1. orthorhombic La2FeGe4 in Amm2, orthorhombic: r2SCAN meta-GGA formation enthalpy -0.63 eV/atom
2. rhombohedral Nb8Te3 in R-3m, rhombohedral: r2SCAN+rVV10 formation enthalpy 0.17 eV/atom
3. trigonal Co2PdAl3 in P-3m1, trigonal: DFT-LDA (remark: doubtful) formation enthalpy -0.67 eV/atom
4. ScCoZn in Imma: r2SCAN meta-GGA formation enthalpy -0.29 eV/atom
5. tetragonal HfTiZrNi4Sb4 in I-4, tetragonal: DFT (PBEsol) formation enthalpy -0.63 eV/atom
6. cubic Ba2PrRuO6 in Fm-3m, cubic: r2SCAN meta-GGA formation enthalpy -2.62 eV/atom
7. tetragonal BaPdAuGaSn in P4/nmm, tetragonal: r2SCAN meta-GGA formation enthalpy -0.69 eV/atom
8. B2 FeCo in Pm-3m: r2SCAN meta-GGA formation enthalpy -0.22 eV/atom
9. hexagonal HfCuSn in P6_3mc, hexagonal: r2SCAN meta-GGA formation enthalpy -0.29 eV/atom
10. triclinic SrCu(SO4)2 in P-1, triclinic: r2SCAN meta-GGA formation enthalpy -1.78 eV/atom
11. orthorhombic KNbS3 in Amm2, orthorhombic: RPA@r2SCAN (remark: doubtful: it includes the strain energy of another functional's geometry) formation enthalpy -1.18 eV/atom
12. V3Nb3Pt2 in Pmm2: DFT (PBEsol) formation enthalpy -0.38 eV/atom
13. tetragonal Ba2RuIrSi2 in P-4m2, tetragonal: r2SCAN+rVV10 formation enthalpy -0.73 eV/atom
14. tetragonal PtInTeO6 in P4_2nm, tetragonal: r2SCAN meta-GGA formation enthalpy -1.07 eV/atom
15. orthorhombic AuIn4S3 in Pmmn, orthorhombic: r2SCAN+rVV10 formation enthalpy -0.47 eV/atom
16. TcMn3Po4 in Pban: r2SCAN+rVV10 formation enthalpy -0.08 eV/atom
17. monoclinic Sn2PN3 in P2_1, monoclinic: WC (remark: doubtful: it includes the strain energy of another functional's geometry) formation enthalpy 0.19 eV/atom
18. tetragonal Ba3CaTe4 in P4/mmm, tetragonal: PET-OMAD-S+D3(BJ) (machine-learned potential) formation enthalpy -1.69 eV/atom
19. Pd3VTe4 in R3m: r2SCAN+rVV10 formation enthalpy -0.31 eV/atom
20. rhombohedral Cd2Mg5S4Se3 in R3m, rhombohedral: DFT (PBEsol) formation enthalpy -1.11 eV/atom
21. cubic nickel orthosilicate in Fd-3m, cubic: HSE06+D3 (remark: D3 may have made this false) formation enthalpy -2.13 eV/atom [experiment: formation enthalpy = -1390 kJ/mol (powder, 298.15 K)]
22. Mn6Fe7 in I4/mmm: r2SCAN meta-GGA formation enthalpy 0.02 eV/atom
23. rhombohedral Ga2TeSe in R3m, rhombohedral: rev-vdW-DF2 formation enthalpy -0.42 eV/atom
24. monoclinic Si7B5C7 in Cm, monoclinic: r2SCAN meta-GGA formation enthalpy -0.15 eV/atom
25. hexagonal ScVC2 in P6_3/mmc, hexagonal: r2SCAN meta-GGA formation enthalpy -0.65 eV/atom
26. orthorhombic Cs2PbBr3F in Immm, orthorhombic: r2SCAN+rVV10 formation enthalpy -1.92 eV/atom
27. chalcopyrite-type zinc tin antimonide: r2SCANh formation enthalpy -0.14 eV/atom
28. cubic HfZn5 in F-43m, cubic: r2SCAN meta-GGA formation enthalpy 0.01 eV/atom
29. Ir4AgB3 in Pmmm: r2SCAN meta-GGA formation enthalpy -0.20 eV/atom
30. trigonal RbTlThCl6 in P-31c, trigonal: r2SCAN+rVV10 formation enthalpy -2.19 eV/atom
31. H2Hg2O3 in P-3m1: PBEsol+D3(BJ) formation enthalpy -0.57 eV/atom
32. hexagonal PdTa4S8 in P6_3/mmc, hexagonal: r2SCAN meta-GGA formation enthalpy -1.13 eV/atom